- LaTa<sub>3</sub>O<sub>9</sub>(001) surface [C2/m, No. 12], 6 O termination above 3 Ta, from the bulk band edges: r2SCAN meta-GGA surface ionization potential 7.47 eV
- PaUO<sub>5</sub> [C2/c, No. 15]: r2SCAN shifted to the HSE06 gap real part of the refractive index for E ∥ c at 589 nm 1.98, RI at 589 nm (along b) 2.05, n(589 nm) for E ⊥ bc 2.10
- CrVS<sub>3</sub> [P2<sub>1</sub>/m, No. 11], at 300 kelvin: r2SCAN meta-GGA cubic anharmonic force as a percentage of the harmonic force at classical thermal displacements 16, percent of heat-carrying phonon scattering due to four-phonon processes 3, coherence contribution to lattice thermal conductivity in percent 1
- AgRhCl<sub>4</sub> [C2/m, No. 12]: r2SCAN+rVV10 shifted to the HSE06 gap RI (long-wavelength limit) 2.23, electronic part of the relative permittivity (ε<sub>el</sub>) 4.99, RI at 589 nm 2.45, optical birefringence (λ → ∞) 0.065, Δn(589 nm) 0.257, direct absorption onset at α = 1 μm⁻¹ 2.30 eV
- amorphous Ta-Ti-Si-O (cation ratio Ta:Ti:Si = 57:33:10): r2SCAN+rVV10 (remark: a learned potential made the glass) mass density (ρ) 5.981 g/cm³, modulus of elasticity 91.394 GPa, mean coordination of the cations 5.362, mean bond distance 1.915 Å, ΔE<sub>f</sub> -3.088 eV per atom
- trigonal Au2 K1 Rb1 Te2 [P-3m1, trigonal]: r2SCAN+rVV10 N(E<sub>F</sub>) including spin-orbit coupling 0.02 per eV per atom
- Tl<sub>2</sub>ZnNiF<sub>6</sub> [P4/mmm, No. 123]: r2SCAN+U Ni 3d electron count per atom (filled states) 8.1, mean energy of the filled nickel 3d states measured from the valence band edge -2.60 eV, F 2p electron count per atom (filled states) 5.7, mean energy of the filled fluorine 2p states measured from the valence band edge -3.38 eV
- La<sub>8</sub>Zn [I4/mmm, No. 139]: HSEsol DOS near E<sub>F</sub> (about ±0.2 eV) 1.158 states/eV per atom
- HfN [P63/mmc]: r2SCAN meta-GGA atomic volume 11.6 Å³/atom; vs measured: HfN (Fm-3m): volume 11.53 Å³/atom (diffraction)
- orthorhombic S₂Se₂Tl₂U [Immm, orthorhombic]: r2SCAN+rVV10 electron mass parallel to the a-axis 1.0 mₑ, electron m* (∥ b) 3.3 mₑ, electron effective mass along [001] 3.8 mₑ
- ordered Ba<sub>0.25</sub>Sr<sub>0.75</sub>Te [P4/mmm, No. 123]: DFT (PBEsol) hole effective mass (harmonic mean over directions) 0.333 mₑ
- FeRuP<sub>4</sub> [P2/m, No. 10]: r2SCAN meta-GGA energy offset between the first and second valence bands 0.33 eV
- Na2MnV2Se6 [C2/m]: r2SCAN meta-GGA ΔE<sub>f</sub> -1.03 eV per atom
- CaMg<sub>6</sub>Zn<sub>6</sub> [Immm, No. 71]: r2SCAN meta-GGA nearest-neighbour Zn–Zn distance 2.68 Å, d<sub>NN</sub>(Mg–Zn) 2.79 Å, nearest-neighbour Mg–Mg distance 2.86 Å, d<sub>NN</sub>(Ca–Mg) 3.25 Å
- MoNi<sub>2</sub>Si<sub>3</sub>(11-20) surface [R3m, No. 160], film thickness 7.5 Å: DFT (PBEsol) DOS near E<sub>F</sub> (about ±0.2 eV) 0.699 states/eV per atom
- YIr<sub>3</sub>B [Pm-3m, No. 221]: r2SCAN meta-GGA ⟨q<sub>Bader</sub>⟩(Y) 1.82 e, ⟨q<sub>Bader</sub>⟩(Ir) -0.61 e, ⟨q<sub>Bader</sub>⟩(B) 0.02 e